Calculated properties

According to DFT-r2SCAN, CaNiGa (space group P4/nmm, #129) has a bulk modulus of 53 GPa.
At the DFT-r2SCAN level, calcium metasilicate (CaSiO₃) (space group C2/c, #15) shows a bulk modulus of 80 GPa. In the lab, it shows a bulk modulus of 86 GPa (single crystal, single-crystal X-ray diffraction in a diamond-anvil cell to 9.94 GPa).
At the MACE-MPA-0 (machine-learned potential) level, BaCa2Y (space group P4/mmm) (remark: doubtful: it relaxed to a cell whose proportions differ from the given one's by over 8%) shows a bulk modulus of 18 GPa.
At the r2SCAN+U level, LaCoF₅ (space group C2/c, #15) shows a bulk modulus of 81 GPa.
At the DFT-r2SCAN level, CaMgAg₄In₂ (space group R3̄m, #166) shows a bulk modulus of 63 GPa.
According to PET-MAD-S 1.6 (machine-learned potential), MoNb₄N₅ (space group P6̄m2, #187) has a bulk modulus of 255 GPa.
At the PET-MAD-S 1.6 (machine-learned potential) level, Rb2Sc2F4Br3Cl (space group I4mm) shows a bulk modulus of 41 GPa.
At the EAM (force field) level, Pd5Pt (space group P-62m) (on the lattice of Pd5Ni) shows a bulk modulus of 242 GPa.
According to DFT-r2SCAN, Sc3Co2Sn4 (space group C2/m) has a bulk modulus of 82 GPa.
At the LAK, Reuss's bound, as under hydrostatic pressure level, orthorhombic cesium lead bromide (space group Pnma, #62) (remark: it relaxed far from the starting structure) shows a bulk modulus of 18 GPa. Measurements on it find a bulk modulus of 17.5 GPa (orthorhombic perovskite, 300 K, high-pressure synchrotron powder XRD).
At the SevenNet-l3i5 (machine-learned potential) level, Ni₂GaSnAl (space group P2₁/m, #11) shows a bulk modulus of 117 GPa.
At the DFT-r2SCAN level, Ba4Al6O13 (space group I-43m) shows a bulk modulus of 87 GPa.
According to r2SCAN+rVV10, In2SeS2 (space group I41md) has a bulk modulus of 20 GPa.
According to DFT-r2SCAN, Co₂Pt₃Zn (space group P4/mmm, #123) has a bulk modulus of 218 GPa.
At the DFT-r2SCAN level, Sr₂Pd₃GaAl₄ (space group P4̄m2, #115) shows a bulk modulus of 80 GPa.
At the DFT-r2SCAN level, Cu13Al2SnS16 (space group Pmm2) shows a bulk modulus of 86 GPa.
At the r2SCAN+U level, Ca2CrTaO6 (space group P21/m) shows a bulk modulus of 181 GPa.
According to DFT-r2SCAN, CeCuSe2 (space group P21/c) has a bulk modulus of 64 GPa.
At the DFT-r2SCAN level, BaMg₄Au₂ (space group P4₂/mnm, #136) shows a bulk modulus of 50 GPa.
At the DFT-PBEsol level, MnIr₂Co (space group P4/mmm, #123) shows a bulk modulus of 300 GPa.
At the r2SCAN+rVV10 level, (NH4)2(N2H6)(SO4)2 (space group P-1) shows a bulk modulus of 28 GPa.
According to DFT-PBEsol, AgZnSbO₄ (space group I4̄, #82) has a bulk modulus of 55 GPa.
According to DFT-r2SCAN, Pd₆AuBi (space group Fm3̄m, #225) has a bulk modulus of 161 GPa.
At the PET-OMAD-S (machine-learned potential) level, ZrAuSn (space group Pnma) shows a bulk modulus of 123 GPa.
According to DFT-r2SCAN, Ba₃MgRu₂O₉ (space group P3̄m1, #164) has a bulk modulus of 144 GPa.
At the DFT-r2SCAN level, V3Co4Ga (space group P4/mmm) shows a bulk modulus of 208 GPa.
According to DFT-r2SCAN, YPt₄CuGa₂ (space group R3̄m, #166) has a bulk modulus of 148 GPa.
At the DFT-r2SCAN level, Sr₂PdO₃ (space group C2/c, #15) shows a bulk modulus of 108 GPa.
At the DFT-r2SCAN level, Ca₂ZnRuO₆ (space group C2/m, #12) shows a bulk modulus of 153 GPa.
According to DFT-r2SCAN, YScMgRu (space group P4mm, #99) has a bulk modulus of 66 GPa.
At the DFT-r2SCAN level, Ba₅Zn₆ (space group Cmmm, #65) shows a bulk modulus of 22 GPa.
According to r2SCAN+U, Cs₂Ni₃F₈ (space group C2/m, #12) has a bulk modulus of 47 GPa.